We ran PBEsol+D3(BJ) on rhombohedral PSb (space group R3m) and found that its volume is 21.2 Å³/atom. We ran r2SCAN on KNaTi2Te4 (space group P-3m1) and found that its volume is 28.8 Å³/atom. When monoclinic CaCu6Ga3O21Sr6Y2 (space group Cc) is calculated with r2SCAN, the volume is 12.8 Å³/atom. We ran r2SCAN on K2UTeO7 (space group P21/c) and found that its volume is 15.8 Å³/atom. We ran r2SCAN on rhombohedral H6RhSm (space group R-3m) and found that its volume is 8.6 Å³/atom. When tetragonal Ag5O4P (space group I-4) is calculated with r2SCAN+rVV10, the volume is 14.2 Å³/atom. When MnCoSe2 (space group P-4m2) is calculated with optB86b-vdW (remark: doubtful), the volume is 18.8 Å³/atom. When Kr (space group Fm-3m) (at 6 GPa) is calculated with PET-OMat-S+D3(BJ) (machine-learned potential), the volume is 32.5 Å³/atom. We ran r2SCAN+rVV10 on hexagonal Br4H2TbTm (space group P-6m2) and found that its volume is 21.6 Å³/atom. We ran PET-MAD-S 1.6 (machine-learned potential) on tetragonal Cu3PbPd4 (space group I4/mmm) and found that its volume is 14.7 Å³/atom. We ran r2SCAN on tetragonal Al2MnPb (space group I4/mmm) and found that its volume is 19.0 Å³/atom. When tetragonal AsClMg2 (space group P4/mmm) is calculated with PBEsol, the volume is 20.0 Å³/atom. We ran r2SCAN on tetragonal CuF (space group I41/amd) and found that its volume is 13.8 Å³/atom. When tetragonal AuGaTe2 (space group P42/mbc) is calculated with r2SCAN+rVV10, the volume is 27.4 Å³/atom. When trigonal GaNi4SbZr2 (space group P-3m1) is calculated with MACE-MPA-0 (machine-learned potential), the volume is 15.4 Å³/atom. When tetragonal FOSc (space group P41212) is calculated with r2SCAN, the volume is 12.6 Å³/atom. In experiments on FOSc (P21/c), the volume is 11.46 Å³/atom (diffraction). We ran PBEsol on Cs2NaWF6 (space group Fm-3m) and found that its volume is 16.9 Å³/atom. When hexagonal NSbV2 (space group P63/mmc) is calculated with LDA, the volume is 12.7 Å³/atom. When triclinic C18H14I2N2O2 (space group P-1) is calculated with r2SCAN+rVV10, the volume is 11.2 Å³/atom. We ran PBEsol on In4SbSe3 (space group I4/mmm) and found that its volume is 25.1 Å³/atom. We ran PBEsol on hexagonal CuSc3Si2Y3 (space group P-62m) and found that its volume is 21.8 Å³/atom. When tetragonal ordered Hf0.5Ti0.5Al (space group P4/mmm) is calculated with r2SCAN, the volume is 17.4 Å³/atom. When rhombohedral MnTe (space group R-3m) is calculated with PBEsol, the volume is 22.7 Å³/atom. As measured, MnTe (P63/mmc) has a volume of 26.62 Å³/atom (diffraction). When V2Se3 (space group P-1) is calculated with r2SCAN, the volume is 20.2 Å³/atom.